* Li2RuO3 [C2/c], C2 order with 56% unlike pairs: PBEsol+DMFT coefficient of the T-linear term in the electronic heat capacity 27.780 mJ/(mol K²)
* 2H-NbS2 [No. 194], +3% uniaxial strain along [11-20]: PBEsol+DMFT coefficient of the T-linear term in the electronic heat capacity 8.106 mJ/(mol K²); vs experiment: NbS2 (P63/mmc): Sommerfeld coefficient 18.39 mJ/(mol K²) (below 10 K, from the heat capacity, on a polycrystal)
* orthorhombic CaNiZn [No. 74]: PBEsol+DMFT coefficient of the T-linear term in the electronic heat capacity 5.166 mJ/(mol K²)
* tetragonal NaVNiAs2 [No. 119]: PBEsol+DMFT coefficient of the T-linear term in the electronic heat capacity 6.270 mJ/(mol K²)
* orthorhombic BaSrAgCuO4 [No. 47]: PBEsol+DMFT coefficient of the T-linear term in the electronic heat capacity 2.216 mJ/(mol K²)
* Ba2TiS2Te2 [I4/mmm], on the lattice of Ba2ZrS2Te2: PBEsol+DMFT coefficient of the T-linear term in the electronic heat capacity 2.625 mJ/(mol K²)
* hexagonal CoNiGe [No. 189]: PBEsol+DMFT coefficient of the T-linear term in the electronic heat capacity 9.750 mJ/(mol K²)
* orthorhombic Mg3HfTi2Ag6 [No. 65], +1% uniaxial strain along [100]: PBEsol+DMFT coefficient of the T-linear term in the electronic heat capacity 40.36 mJ/(mol K²)
* tetragonal FeIr6Cu [No. 123], -2.4% uniaxial strain along [110]: PBEsol+DMFT coefficient of the T-linear term in the electronic heat capacity 31.296 mJ/(mol K²)
* HfRh2Pt [P4/mmm]: PBEsol+DMFT coefficient of the T-linear term in the electronic heat capacity 6.280 mJ/(mol K²)
* monoclinic Co3Pt6Cu2Ni [No. 12]: PBEsol+DMFT coefficient of the T-linear term in the electronic heat capacity 266.8 mJ/(mol K²)
* orthorhombic Ti2GaGe3 [No. 38], +0.8% biaxial strain in the (001) plane: PBEsol+DMFT coefficient of the T-linear term in the electronic heat capacity 5.106 mJ/(mol K²)
* rhombohedral NaMoCl6 [No. 148]: PBEsol+DMFT coefficient of the T-linear term in the electronic heat capacity 49.792 mJ/(mol K²)
* hexagonal VSe2 [No. 187]: PBEsol+DMFT coefficient of the T-linear term in the electronic heat capacity 14.178 mJ/(mol K²)
* hexagonal HfMoB4 [No. 191]: PBEsol+DMFT coefficient of the T-linear term in the electronic heat capacity 5.730 mJ/(mol K²)
* tetragonal LaTiGe [No. 129]: PBEsol+DMFT coefficient of the T-linear term in the electronic heat capacity 12.921 mJ/(mol K²)
* rhombohedral LaNiO3 [No. 167]: PBEsol+DMFT coefficient of the T-linear term in the electronic heat capacity 9.250 mJ/(mol K²); vs experiment: Sommerfeld coefficient 11.7 mJ/(mol K²) (on a single crystal)
* rhombohedral Pd5Ni [No. 155]: PBEsol+DMFT coefficient of the T-linear term in the electronic heat capacity 42.282 mJ/(mol K²)
* Pt2Mo-type MoNi2, -4.5% biaxial strain in the (001) plane: PBEsol+DMFT coefficient of the T-linear term in the electronic heat capacity 4.818 mJ/(mol K²)
* tetragonal Cu2Co2PtNi [No. 123], -0.5% biaxial strain in the (001) plane: PBEsol+DMFT coefficient of the T-linear term in the electronic heat capacity 124.68 mJ/(mol K²)
* orthorhombic CrB4 [No. 71], -1.6% uniaxial strain along [100]: PBEsol+DMFT coefficient of the T-linear term in the electronic heat capacity 1.020 mJ/(mol K²)
* Ti2S3 [R-3c]: PBEsol+DMFT coefficient of the T-linear term in the electronic heat capacity 11.955 mJ/(mol K²)
* orthorhombic MoCo5PtAl [No. 38]: PBEsol+DMFT coefficient of the T-linear term in the electronic heat capacity 40.424 mJ/(mol K²)
* Hf2Mo3Cr [R-3m]: PBEsol+DMFT coefficient of the T-linear term in the electronic heat capacity 8.574 mJ/(mol K²)